Simulation summary

Task: estimate the r²SCAN+rVV10 result for PtRhSeBr₅ (space group P-1).
Answer: density 6.24 g/cm³, energy above competing phases 7 meV/atom and cohesive energy 3.21 eV/atom

Q: What does DFT-PBE give for TaNbW₂ (space group P4/mmm)?
A: The formation energy is -0.07 eV/atom.

Task: estimate the DD-RSH-CAM with spin-orbit coupling result for LuScCl₃ (space group C2/m).
Answer: computed excess of the least direct gap over the band gap by DD-RSH-CAM 0.12 eV

Task: estimate the DFT-r2SCAN result for GeO₂ (space group I2₁3).
Answer: formation energy -1.65 eV/atom
Measurements on GeO2 (hexagonal, P3121) find a formation enthalpy of -551 kJ/mol (298 K).

Task: estimate the DFT-PBE result for Sc₃ReC₄ (space group Immm) (wavelength: 633, thickness: 10).
Answer: chroma C* 6, share of sunlight that a flat surface absorbs 52 %, share of daylight that a film 10 nm thick passes 27 % and width of the hyperbolic range of photon energy 0.00 eV

Task: estimate the DFT-HSE06 result for a neutral Cs vacancy in Cs2AgBiF6 (space group Fm-3m) (30-atom cell).
Answer: computed gap between filled and empty levels 0.000 eV

Q: What does DFT-PBEsol give for Ga2AlN3 (space group P3m1) (+2% biaxial strain in the (0001) plane)?
A: The longitudinal speed of sound in a polycrystal is 7.861 km/s, the transverse speed of sound in a polycrystal is 4.618 km/s and the elastic Debye temperature is 676.2 K.

Task: estimate the DFT-HSE06 result for InF3 (space group Pm-3m) (on the lattice of ScF3).
Answer: computed band gap 6.47 eV
As measured, unstrained InF3 (R-3c) has a band gap of 8.2 eV.

Q: What does DFT-HSE06 give for NaCuO (space group P63/mmc)?
A: The computed least direct gap is 1.72 eV.

Task: estimate the DFT-r2SCAN result for InAlP2 (space group I-42d).
Answer: density 3.69 g/cm³, energy above competing phases 0 meV/atom and cohesive energy 3.75 eV/atom

Task: estimate the Tersoff (force field) result for zinc-blende GaAs (space group F-43m) (-0.5% uniaxial strain along [110]).
Answer: volume 22.5 Å³/atom
Measurements on unstrained GaAs (F-43m) find a volume of 22.59 Å³/atom (diffraction).

Q: What does PBEsol+DMFT at 600 K, paramagnetic give for perovskite CdVO3 (space group Pnma) (double counting: following, kelvin: 600)?
A: The paramagnet's gap by DMFT is 0.0 eV, the mass enhancement by DMFT is 2.7, the electronic heat capacity coefficient γ by DMFT, per formula unit is 19.9 mJ/(mol K²), the paramagnet's largest lasting local moment along one axis by DMFT is 0.7 μB and the largest instantaneous local moment along one axis by DMFT is 1.58 μB.